Simulation summary

r2SCAN gives Ca2Pt3Ga (R-3m) a theoretical band gap with spin-orbit coupling of 0.00 eV. r2SCAN gives MgPt2Cu (I4/mmm) a theoretical band gap with spin-orbit coupling of 0.00 eV. HSE06 gives Hf₃Ni₂Pd₂P₄ (hafnium nickel palladium phosphide) (#6) a theoretical band gap with spin-orbit coupling of 0.00 eV. HSE06 gives NaLaNb₄O₁₂ (sodium lanthanum niobium oxide) (#139) a theoretical band gap with spin-orbit coupling of 2.83 eV. HSE06 predicts that SbTe (#44) has a theoretical band gap with spin-orbit coupling of 0.00 eV. r²SCAN+rVV10 predicts that La3BiAs (Pnma) has a theoretical band gap with spin-orbit coupling of 0.00 eV. HSE06 predicts that SnY₆Se₂S₃ (#12) has a theoretical band gap with spin-orbit coupling of 0.00 eV. r2SCAN predicts that FeRu2Ir9 (P4/mmm) has a theoretical band gap with spin-orbit coupling of 0.00 eV. Experimentally, IrTh (Cmcm) has a band gap of 0 eV (a metal, no gap). r2SCAN gives CrB-type IrTh a theoretical band gap with spin-orbit coupling of 0.00 eV. r2SCAN predicts that AgAu4Ge (Amm2) has a theoretical band gap with spin-orbit coupling of 0.00 eV. r2SCAN predicts that Rh₄Sn₃Sb (rhodium tin antimonide) (#6) has a theoretical band gap with spin-orbit coupling of 0.00 eV. r²SCAN+rVV10 gives Ra₄TeI₅ (#71) a theoretical band gap with spin-orbit coupling of 0.00 eV. r2SCAN gives the U-Ru-Rh compound URu₂Rh (#123) a theoretical band gap with spin-orbit coupling of 0.00 eV. HSE06+D3 gives Pd₈GeSe₁₅O₄₀ (#1) a theoretical band gap with spin-orbit coupling of 2.71 eV, a density of 5.02 g/cm³ and an energy above competing phases of 46 meV/atom. r2SCAN predicts that V₃Te₂Se₂ (#12) has a theoretical band gap with spin-orbit coupling of 0.00 eV. r2SCAN gives TaMo5 (Cmmm) a theoretical band gap with spin-orbit coupling of 0.00 eV. r2SCAN predicts that Ba₂Rh₃IrGe₄ (barium rhodium iridium germanide) (#115) has a theoretical band gap with spin-orbit coupling of 0.00 eV. HSE06 predicts that K4BiIn3O8 (R-3m) has a theoretical band gap with spin-orbit coupling of 2.61 eV. r2SCAN gives Mg₂HfTa₃N₆ (magnesium hafnium tantalum nitride) (#12) a theoretical band gap with spin-orbit coupling of 0.00 eV. r²SCAN+rVV10 predicts that Ho₂Te₅ (holmium telluride) (#63) (remark: 4f levels left out) has a theoretical band gap with spin-orbit coupling of 0.00 eV. r2SCAN predicts that the Ca-Pd-Au compound Ca₈Pd₅Au (#82) has a theoretical band gap with spin-orbit coupling of 0.00 eV. r²SCAN+rVV10 predicts that InCa₃Sb₂N (#71) has a theoretical band gap with spin-orbit coupling of 0.00 eV. r2SCAN gives Ca₂ZrIr₄Ge₃ (calcium zirconium iridium germanide) (#115) a theoretical band gap with spin-orbit coupling of 0.00 eV. r2SCAN gives the Hf-Rh-Zn compound HfRh₄Zn₃ (#123) a theoretical band gap with spin-orbit coupling of 0.00 eV. r²SCAN+rVV10 predicts that Ba5In2Bi5 (C2/m) has a theoretical band gap with spin-orbit coupling of 0.00 eV. r2SCAN gives the Fe-Pt compound Fe₈Pt (#139) a theoretical band gap with spin-orbit coupling of 0.00 eV. r2SCAN gives UCuSb₂ (uranium copper antimonide) (#11) a theoretical band gap with spin-orbit coupling of 0.00 eV. r2SCAN predicts that PtCu4Ag (P-1) has a theoretical band gap with spin-orbit coupling of 0.00 eV. r2SCAN predicts that NbRhPt4 (C2/m) has a theoretical band gap with spin-orbit coupling of 0.00 eV. HSE06 predicts that a random alloy of In0.489Al0.511Sb (F-43m) has a theoretical band gap with spin-orbit coupling of 1.10 eV and a theoretical gap bowing of 0.20 eV. r²SCAN+U predicts that KPu₄Cl₁₂ (potassium plutonium chloride) (#204) has a theoretical band gap with spin-orbit coupling of 0.00 eV. HSE06 predicts that Pd2IrS2 (Ibam) has a theoretical band gap with spin-orbit coupling of 0.00 eV.